Computed values

## V3Mo3Sb2 (R32), (11-20) surface, ending in 2 Sb over 2 V
r2SCAN results
vacuum work function: 4.59 eV

## AlB2-type tantalum diboride (P6/mmm, no. 191)
HSEsol results
bulk modulus B: 336 GPa
measured: bulk modulus = 336.3 GPa (AlB2-type hexagonal, powder, equation of state from high-pressure X-ray diffraction)

## CuMnInTe3 (Cm, no. 8)
r2SCAN+rVV10 results
magnetic moment per atom: 0.00 Bohr magnetons per atom

## CaLa3Zn2 (Pmc21)
r2SCAN results
ε2 at 3 eV excluding the intraband (Drude) term: 7.7
ε2 at 5 eV excluding the intraband (Drude) term: 4.9